DFT results

crystal	space group	system	functional	result	experiment
Ti3GaC2	P63/mmc	at 300 K	DFT-r2SCAN	median free path (heat carriers) 34 nm; median speed (heat carriers) 4.0 km/s; median lifetime (heat carriers) 8.6 ps	-
LaCo2Ga2B	P4/mmm	-	DFT-r2SCAN	permittivity at 633 nm (ε1) 5.6; permittivity at 633 nm (ε2) 17	-
Sr2CoGe	R3m	+2% uniaxial strain along [0001]	PET-OMat-S (machine-learned potential)	volume 32 Å³ per atom	-
Ba$_{2}$YInSe$_{5}$	No. 36	-	r2SCAN+rVV10	lattice constant a 4.270 Å; lattice constant b 18.811 Å; lattice constant c 13.322 Å	a = 4.252, b = 18.74, c = 13.271 Å (153 K, diffraction, on the paper's own axes)
ordered Ge$_{0.125}$Si$_{0.875}$O$_{2}$	No. 152	-	DFT-r2SCAN	hole mass (in the ab plane) 35 m_e; hole mass (along c) 7.2 m_e	-
LaZnSi	I-4m2	-	DFT-PBEsol	lowest optical phonon at the zone centre (negative if imaginary) 100.8 cm⁻¹; resistivity from phonons at 300 K (in the basal plane) 71.98 μΩ cm; resistivity from phonons at 300 K (along c) 52.33 μΩ cm; electron-phonon coupling constant λ 0.507; electrons' mean free path at 300 K 4.818 nm	-
TiCoCuZn	No. 216	-	DFT-PBEsol	formation energy -0.2 eV per atom	-
8H-zinc(II) sulfide	-	H in an interstitial position ($\mathrm{H_{i}}$)	DFT-HSE06	transition level above valence band (+1/-1) 2.21 eV; transition level below conduction band (+1/-1) 1.17 eV	-
KAgS	No. 62	-	r2SCAN+rVV10 shifted to the HSE06 gap	onset of direct absorption at 1 per μm 3.41 eV; calculated onset above band gap 0.17 eV; onset of direct absorption at 10 per μm 3.63 eV; direct absorption at 589 nm 0.00 per μm; efficiency of an ideal solar cell 0.5 μm thick by direct absorption 1.6 %	-
AuSnAs2	C2/m	-	DFT-r2SCAN	mean Bader basin volume (Au) 23.9 Å³; mean Bader basin volume (Sn) 22.1 Å³; mean Bader basin volume (As) 22.1 Å³	-
ordered In$_{0.2}$Al$_{0.8}$N	No. 166	-	PET-OMat-S+D3(BJ) (machine-learned potential)	bulk modulus 261 GPa	-
NaCaFeAmO6	F-43m	-	r2SCAN+U	energy above hull 136 meV/atom; density 5.94 g/cm³; formation energy with spin-orbit coupling -2.304 eV/atom	-